As measured, unstrained ScCuO2 (R-3m) has a volume of 12.75 Å³/atom (diffraction). r²SCAN predicts that delafossite ScCuO2 in R-3m (under biaxial strain of +1.5% in the (11-20) plane) has a cell volume per atom of 12.9 Å3/atom. r²SCAN+rVV10 predicts that C40H24CuN6O6 in P-1 has a B/G of 3.21, a vl of 4.01 km s⁻¹, a shear-wave speed cs of 1.88 km s⁻¹, an average sound velocity of 2.12 km s⁻¹, a Debye characteristic temperature of 288 K and a κ_min of 0.90 W/(m K). r²SCAN shifted to the HSE06 gap predicts that Na4CuAgP2 in C2/m has an energy at which direct absorption first reaches 10 per micrometre of 1.83 eV and an ideal solar cell efficiency for a 0.5 μm thick absorber with direct absorption only of 25.8 %. r²SCAN gives Gd2O2(CO3) in Ama2 an average electron effective mass of 3.10 mₑ. r²SCAN predicts that CoNi6Cu2 in P-6m2 has an avg. Bader charge (Co) of 0.13 e, an avg. Bader charge (Ni) of -0.03 e and an avg. Bader charge (Cu) of 0.03 e. r²SCAN with HSE06 band edges gives F vacancy in BaAgSeF in P4/nmm a 0–0 transition energy for hole capture starting from charge state 0 of 2.04 eV, a relaxation energy for hole capture in charge state 0 of 0.49 eV, a ⟨ħω⟩ (h⁺ capture, initial q = 0) of 20 meV, a lower-bound Huang-Rhys factor for capture of a hole by the defect with charge 0 of 24.4, a ΔEb (classical, nonradiative hole capture, q = 0) of 1.24 eV and a photoluminescence peak energy for radiative recombination of a valence-band hole with the defect in charge state 0 of 1.56 eV. r²SCAN gives Cs4WS5 in P21/m a ΔHf of -1.20 eV/atom. r²SCAN predicts that MgFeGe2 in Cmcm has a largest sphere-integrated spin magnetic moment of 1.60 μ_B. r²SCAN gives La2GeO2S3 in Pnma a bulk modulus B0 of 73 GPa. r²SCAN gives Nb6Fe7 mu phase (remark: metallic, and in good metals electrons carry most of the heat) a B/G of 1.92, a vl of 5.95 km s⁻¹, a shear-wave speed cs of 3.29 km s⁻¹, an average sound velocity of 3.67 km s⁻¹, a Debye characteristic temperature of 448 K and a κ_min of 1.2 W/(m K). r²SCAN+rVV10 with HSE06 band edges gives a V_Se center in AgAlSiSe4 in I-4 a 0–0 transition energy for hole capture starting from charge state -1 of 1.82 eV, a relaxation energy for hole capture in charge state -1 of 0.31 eV, a ⟨ħω⟩ (h⁺ capture, initial q = -1) of 27 meV, a ΔEb (classical, nonradiative hole capture, q = -1) of 1.81 eV, a photoluminescence peak energy for radiative recombination of a valence-band hole with the defect in charge state -1 of 1.51 eV and an emission bandwidth at room temperature for hole capture by a center of charge -1 of 0.31 eV. HSE06 with spin–orbit coupling predicts that electrons in BaSnS2 in P21/c has a thermoelectric power at room temperature and a carrier density of 1e+18 cm⁻³ of -521 μV/K, a thermoelectric power at room temperature and a carrier density of 1e+19 cm⁻³ of -326 μV/K, a thermoelectric power at room temperature and a carrier density of 1e+20 cm⁻³ of -153 μV/K and a thermoelectric power at room temperature and a carrier density of 1e+21 cm⁻³ of -45 μV/K.